First-principles data

With PET-OMAD-S (machine-learned potential), we obtain for rhombohedral germanium(II) telluride (-1.2% (0001) biaxial strain) a volume of 25.8 Å^3/atom. Experiment gives unstrained GeTe (Fm-3m) a volume of 27.27 Å³/atom (diffraction).

Calculations on Ti$_{3}$O$_{3}$N$_{2}$ in Cmcm, orthorhombic with DFT-PBEsol yield a static dielectric constant ε$_{0}$ of 40.6.

With DFT (r2SCAN), we obtain for Pt$_{2}$Na$_{2}$B in P4/mbm, tetragonal a minimum ħω_p over polarizations of 3.76 eV, a solar absorption efficiency of a flat surface of 59 %, a plasmonic FOM (−Re ε/Im ε) at 633 nm of 0.00, an optical reflectivity at a wavelength of 633 nm of 21 % and a luminous transmittance in daylight (10 nm film) of 59 %.

With r2SCAN+U, we obtain for KNiZrF7 in Cmcm a heat of formation of -3.35 eV/atom.

Calculations on InPd$_{2}$Sm in Fm-3m, cubic with DFT (r2SCAN) yield a density of 9.95 g cm⁻³, a ΔE vs. competing phases of 48 meV per atom and a density of states at the Fermi level of 0.58 per eV per atom.

Calculations on Na$_{2}$MgN$_{12}$ in P2/m, monoclinic with DFT (r2SCAN) yield a density of 1.84 g cm⁻³, a ΔE vs. competing phases of 141 meV per atom and an atomisation energy per atom of 4.13 eV/atom.

Calculations on NaI$_{3}$Br$_{3}$ in P-1, triclinic with hybrid DFT (HSE06) yield a computed min. direct gap of 1.93 eV.

Calculations on Cu$_{2}$Ca in I4/mmm, tetragonal with DFT (r2SCAN) yield an average DOS within approximately ±0.2 eV of the Fermi level of 0.408 states/eV per atom and an average band velocity magnitude at E$_{F}$ of 5.801 10⁵ m/s.

Calculations on the (10-10) facet of hexagonal nickel monotelluride (slab thickness = 6.9 Å) with DFT (LDA) yield an average DOS within approximately ±0.2 eV of the Fermi level of 0.580 states/eV per atom.

With PBEsol, we obtain for Al2O3: the α-Al2O3(0001) surface with 2 Cl and 2 H added, structure f7db9f an E − E$_{initial}$ of 0.10 eV.

With r2SCAN+rVV10, we obtain for Ta3Te2 in I4/mmm an E$_{exfol}$ of 29.8 meV Å⁻².

Calculations on Ra$_{2}$H in P3m1, trigonal with r2SCAN+rVV10 yield a heat of formation of -0.24 eV/atom.

Calculations on Hf$_{3}$In$_{4}$O$_{12}$ in P-1, triclinic with DFT (r2SCAN) yield a net spin moment of 0.00 Bohr magnetons per atom.

With DFT-PBE, we obtain for gadolinium orthoborate (GdBO$_{3}$) in P2$_{1}$2$_{1}$2$_{1}$, orthorhombic a density of 6.64 g cm⁻³, a ΔE vs. competing phases of 84 meV per atom and an atomisation energy per atom of 6.84 eV/atom.

Calculations on Sr$_{6}$NaN$_{3}$I$_{4}$ in R-3m, rhombohedral with r2SCAN+rVV10 yield a density of 4.80 g cm⁻³, a ΔE vs. competing phases of 16 meV per atom and an atomisation energy per atom of 3.71 eV/atom.

Calculations on Al$_{2}$GaIn$_{5}$P$_{6}$Sb$_{2}$ in Pm, monoclinic with DFT-PBEsol yield a mixing enthalpy with respect to R3m In$_{3}$AlP$_{3}$Sb and R3m Ga$_{3}$AlP$_{3}$Sb of 15.43 meV per atom.